rigid-ion Morse (force field) run on periclase (magnesia), under biaxial strain of -0.5% in the (001) plane finished: V/N = 9 A^3/atom; vs experimental value: unstrained MgO (Fm-3m): volume 9.44 Å³/atom (diffraction)
r²SCAN+rVV10 run on InK2ScSe4 [P2/m] finished: V/N = 27 A^3/atom
r2SCAN meta-GGA run on Zn3MoN4 [Pmn21] finished: V/N = 12 A^3/atom; vs experimental value: volume 12.33 Å³/atom (295 K, diffraction)
DFT (PBEsol) run on magnesium silicide (Mg2Si) [Fm-3m], under biaxial strain of -1.5% in the (001) plane finished: V/N = 21 A^3/atom; vs experimental value: unstrained Mg2Si (Fm-3m): volume 21.34 Å³/atom (diffraction)
r2SCAN meta-GGA run on Hg2As2O7 [C2/c] finished: V/N = 14 A^3/atom
DFT (PBE) run on VRuSi [Pnma] finished: V/N = 14 A^3/atom
r²SCAN+rVV10 run on CsCu4KSi2 [P63/mmc] finished: V/N = 23 A^3/atom
r2SCAN meta-GGA run on Cs2BaXeO6 [Fm-3m] finished: V/N = 18 A^3/atom
r²SCAN+U run on hexagonal cesium manganese trifluoride finished: V/N = 17 A^3/atom
SCAN run on ordered YAs0.5P0.5 [P4/mmm] finished: V/N = 24 A^3/atom
r2SCAN meta-GGA run on Ba2O6RuTa [P4/mmm], -3% strain applied along the [100] axis finished: V/N = 13 A^3/atom
r2SCAN meta-GGA run on InO3V [Pmmn] finished: V/N = 18 A^3/atom